First-principles data

Li2 Mg1 O6 Se2 (P-3) by r2SCAN+rVV10 -> volume 13 Å³/atom
C1 Sb1 Y2 (R-3m) by r²SCAN -> volume 22 Å³/atom
Eu3Dy2Si3 (I4/m) by r²SCAN -> volume 26 Å³/atom
Mo2SeS3 (P3m1) by r2SCAN+rVV10 -> volume 19 Å³/atom
Cu1 Sc1 Si3 (P2/m) by r²SCAN -> volume 16 Å³/atom
Mn3 O13 P3 (P2<sub>1</sub>/m) by r2SCAN+U -> volume 12 Å³/atom
F6 Pb1 Zn1 (R-3) by HSE06 -> volume 15 Å³/atom; vs measured: volume 13.86 Å³/atom (diffraction)
Ni1 Si4 Ti1 W2 (Pm), -1.2% strain applied along the [010] axis by r²SCAN -> volume 14 Å³/atom
As1 Au1 F7 (Imma) by r²SCAN -> volume 16 Å³/atom
Hf1 In1 Ti1 Zn1 (P4mm), (001)-plane biaxial strain: -1.2% by LDA -> volume 17 Å³/atom
Fe1 Ga4 La1 Zn2 (P-4m2) by PBEsol -> volume 18 Å³/atom
Ge2 Si1 Ti3 W3 (P-62m) by LDA -> volume 15 Å³/atom
As2 Cr1 Mo1 (Pmc2<sub>1</sub>) by HSE06 -> volume 15 Å³/atom
Tl2Si3O7 (P-421m) by r²SCAN -> volume 15 Å³/atom
Ba2 Ca1 O3 (C2/c) by PET-OMAD-S+D3(BJ) (machine-learned potential) -> volume 19 Å³/atom
Cu1 O4 V1 (Imma) by r2SCAN+rVV10 -> volume 11 Å³/atom
C<sub>20</sub>H<sub>20</sub>S<sub>2</sub> (P-1), under 1 GPa by PET-MAD-S 1.6+D3(BJ) (machine-learned potential) (remark: doubtful: it relaxed to a cell whose proportions differ from the given one's by over 8%) -> volume 9 Å³/atom; vs measured: C20H20S2 (P-1) at ambient pressure: volume 10.03 Å³/atom (300 K, diffraction)
tetragonal PtS by SOGGA -> volume 18 Å³/atom; vs measured: volume 18.36 Å³/atom (diffraction)
Cu1 Ra1 (P6<sub>3</sub>/mmc) by r²SCAN -> volume 38 Å³/atom
Co3 Cu4 Sc2 (Fmmm) by r²SCAN -> volume 13 Å³/atom
V3Te (Pm-3n) by r²SCAN -> volume 15 Å³/atom
Ge2 Mn1 Zr6 (P-62m) by r²SCAN -> volume 20 Å³/atom
Mg3In2S6 (R3) by r2SCAN+rVV10 -> volume 24 Å³/atom
GdIn3Ga8F36 (P-3) by r²SCAN -> volume 14 Å³/atom